## KCuZrSe3 (Cmcm)
r²SCAN results
calculated lowest direct bandgap: 0.51 eV
expt.: band gap = 0.9 eV (powder, diffuse reflectance)